Computed values

formula & symmetry & system & functional & remark & result & experimental value \\
\hline
ThPdSi & P63mc & - & GGA-PBEsol & - & ρ 9.85 g cm⁻³; decomposition energy (negative if stable) -20 meV/atom; Fermi-level density of states 0.43 per eV per atom & - \\
SmBiTe3 & R3m & - & r2SCAN+D4 & - & ρ 6.90 g cm⁻³; decomposition energy (negative if stable) 35 meV/atom & - \\
Er₂CTe & R3̄m, #166 & - & r2SCAN+rVV10 & - & ρ 9.27 g cm⁻³; decomposition energy (negative if stable) 8 meV/atom; Fermi-level density of states 0.10 per eV per atom & - \\
BiAs₂S₄ & P1, #1 & - & r2SCAN+rVV10 & - & ρ 4.69 g cm⁻³; decomposition energy (negative if stable) 90 meV/atom; cohesive energy per atom 3.18 eV per atom & - \\
amorphous Ti29Ba27Zr24Hf20 oxide & - & - & r2SCAN+rVV10 & a learned potential made the glass & mass density 5.698 g cm⁻³; Young's modulus (Y) 87.126 GPa; average cation coordination number 6.299; average bond length 2.286 Å; energy of formation -3.516 eV per atom & - \\
Sn₇C & Pm, #6 & - & r²SCAN & - & ρ 5.900 g cm⁻³; mean nearest-neighbor separation 2.528 Å; length of lattice vector a 7.214 Å; unit-cell parameter b 4.339 Å; unit-cell edge length c 7.580 Å; lattice angle β of the conventional cell 90.30 degrees & - \\
Y4TeSe3 & P63/mmc & - & r²SCAN & - & ρ 5.93 g cm⁻³; decomposition energy (negative if stable) 6 meV/atom; cohesive energy per atom 5.20 eV per atom; Fermi-level density of states 0.38 per eV per atom & - \\
NbSeS & P3̄m1, #164 & m/n superlattice, m = 2, n = 2 & r2SCAN+D3(BJ) & - & ρ 5.493 g cm⁻³; mean nearest-neighbor separation 2.514 Å; length of lattice vector a 3.425 Å; unit-cell edge length c 12.14 Å; mean separation ⟨d⟩ between selenium and its 3 closest neighbors 2.597 Å; mean separation ⟨d⟩ between sulfur and its 3 closest neighbors 2.472 Å & - \\
Sc₇Zr₂S₁₁ & P1̄, #2 & - & r²SCAN & - & ρ 3.69 g cm⁻³; decomposition energy (negative if stable) 32 meV/atom; cohesive energy per atom 5.72 eV per atom; Fermi-level density of states 0.34 per eV per atom & - \\
non-crystalline Ge–Te–Se (40 at.% Ge, 39 at.% Te and 21 at.% Se) & - & - & r2SCAN+rVV10 & a learned potential made the glass & mass density 5.096 g cm⁻³; Young's modulus (Y) 22.3 GPa; mean coordination 2.82; average bond length 2.584 Å; energy of formation -0.0231 eV per atom & - \\
Mg₂InSbN₄ & Pmn2₁, #31 & - & r²SCAN & - & ρ 5.09 g cm⁻³; decomposition energy (negative if stable) 7 meV/atom; cohesive energy per atom 3.89 eV per atom & - \\
CuClI & P1, #1 & P1 ordered phase, 50% dissimilar pairs & GGA-PBEsol & - & ρ 4.765 g cm⁻³; mean nearest-neighbor separation 2.377 Å; length of lattice vector a 6.432 Å; unit-cell parameter b 7.040 Å; unit-cell edge length c 8.042 Å & - \\
amorphous As22Te78 & - & - & r2SCAN+rVV10 & - & mass density 5.543 g cm⁻³; mean coordination 2.373; average bond length 2.746 Å; energy of formation 0.125 eV per atom & - \\
AgZn₃GaS₅ & P1, #1 & - & r2SCAN+rVV10 & - & ρ 4.41 g cm⁻³; decomposition energy (negative if stable) 13 meV/atom; cohesive energy per atom 3.48 eV per atom & - \\
fergusonite LuNbO4 & C2/c & - & HSE & - & ρ 7.699 g cm⁻³; mean nearest-neighbor separation 1.938 Å; length of lattice vector a 6.990 Å; unit-cell parameter b 10.87 Å; unit-cell edge length c 5.044 Å; lattice angle β of the conventional cell 131.7 degrees & a = 6.981, b = 10.827, c = 5.041 Å (single crystal, single-crystal X-ray diffraction, on the paper's own axes) \\
non-crystalline InAlZnOx (In:Al:Zn = 66:22:12) & - & - & r2SCAN+rVV10 & a learned potential made the glass & mass density 6.062 g cm⁻³; Young's modulus (Y) 109 GPa; average cation coordination number 5.24; average bond length 2.077 Å; energy of formation -2.07 eV per atom & - \\
non-crystalline Ge–Se–S (28 at.% Ge, 53 at.% Se and 19 at.% S) & - & - & r2SCAN+rVV10 & a learned potential made the glass & mass density 3.766 g cm⁻³; Young's modulus (Y) 13.585 GPa; mean coordination 2.560; average bond length 2.334 Å; energy of formation -0.191 eV per atom & - \\
Cu₃Zn₂Al₃ & R3̄m, #166 & - & r²SCAN & - & ρ 5.60 g cm⁻³; decomposition energy (negative if stable) 74 meV/atom; cohesive energy per atom 3.29 eV per atom; Fermi-level density of states 0.26 per eV per atom & - \\
Ac4GeSe3 & I4/mmm & - & r2SCAN+rVV10 & - & ρ 7.86 g cm⁻³; decomposition energy (negative if stable) -4 meV/atom; cohesive energy per atom 5.38 eV per atom; Fermi-level density of states 0.37 per eV per atom & - \\
Fr₂Na₃ICl₄ & Cm, #8 & - & GGA-PBEsol & - & ρ 3.977 g cm⁻³; mean nearest-neighbor separation 2.914 Å; length of lattice vector a 15.67 Å; unit-cell parameter b 4.592 Å; unit-cell edge length c 11.10 Å; lattice angle β of the conventional cell 125.0 degrees & - \\
YSe & P63/mmc & - & r²SCAN & - & ρ 5.78 g cm⁻³; decomposition energy (negative if stable) -28 meV/atom; cohesive energy per atom 5.34 eV per atom; Fermi-level density of states 0.29 per eV per atom & - \\
SbTeSe & C2/m, #12 & - & r2SCAN+rVV10 & - & ρ 5.96 g cm⁻³; decomposition energy (negative if stable) 50 meV/atom; cohesive energy per atom 2.82 eV per atom & - \\
Th3P2N2 & R-3m & - & rev-vdW-DF2 & - & ρ 8.74 g cm⁻³; decomposition energy (negative if stable) -69 meV/atom & - \\
amorphous Si69Y22Al9 oxide & - & - & r2SCAN+rVV10 & a learned potential made the glass & mass density 3.035 g cm⁻³; Young's modulus (Y) 81.334 GPa; average cation coordination number 4.548; average bond length 1.855 Å; energy of formation -3.159 eV per atom & - \\
CdSnAs₂ & Pbam, #55 & - & r2SCAN+rVV10 & - & ρ 5.53 g cm⁻³; decomposition energy (negative if stable) 55 meV/atom; cohesive energy per atom 2.86 eV per atom; Fermi-level density of states 0.00 per eV per atom & CdSnAs2 (chalcopyrite, I-42d): density 5.72 g/cm³ \\
AuRe3Se4 & P-1 & - & r2SCAN+rVV10 & - & ρ 10.73 g cm⁻³; decomposition energy (negative if stable) 108 meV/atom; cohesive energy per atom 5.06 eV per atom & - \\
Cu₂CdGeSe₃S & Cm, #8 & - & r²SCAN & - & ρ 5.43 g cm⁻³; decomposition energy (negative if stable) 9 meV/atom; cohesive energy per atom 3.35 eV per atom & - \\
NaCa₂Bi₃ & P6̄2m, #189 & - & rev-vdW-DF2 & - & ρ 5.80 g cm⁻³; decomposition energy (negative if stable) 101 meV/atom; Fermi-level density of states 0.48 per eV per atom & - \\
CdBe₂Se₃ & Fdd2, #43 & - & r2SCAN+rVV10 & - & ρ 5.00 g cm⁻³; decomposition energy (negative if stable) 46 meV/atom; cohesive energy per atom 3.69 eV per atom & - \\
HfNbGaC & Pm, #6 & - & r²SCAN & - & ρ 9.650 g cm⁻³; mean nearest-neighbor separation 2.365 Å; length of lattice vector a 5.510 Å; unit-cell parameter b 3.181 Å; unit-cell edge length c 7.178 Å; lattice angle β of the conventional cell 105.0 degrees & - \\
non-crystalline Ge–Te–Se (42 at.% Ge, 19 at.% Te and 39 at.% Se) & - & - & r2SCAN+rVV10 & a learned potential made the glass & mass density 4.840 g cm⁻³; Young's modulus (Y) 23.744 GPa; mean coordination 2.810; average bond length 2.510 Å; energy of formation -0.091 eV per atom & - \\
BaTm₂NiO₅ & Immm, #71 & - & r2SCAN+U & - & ρ 8.58 g cm⁻³; decomposition energy (negative if stable) 17 meV/atom & - \\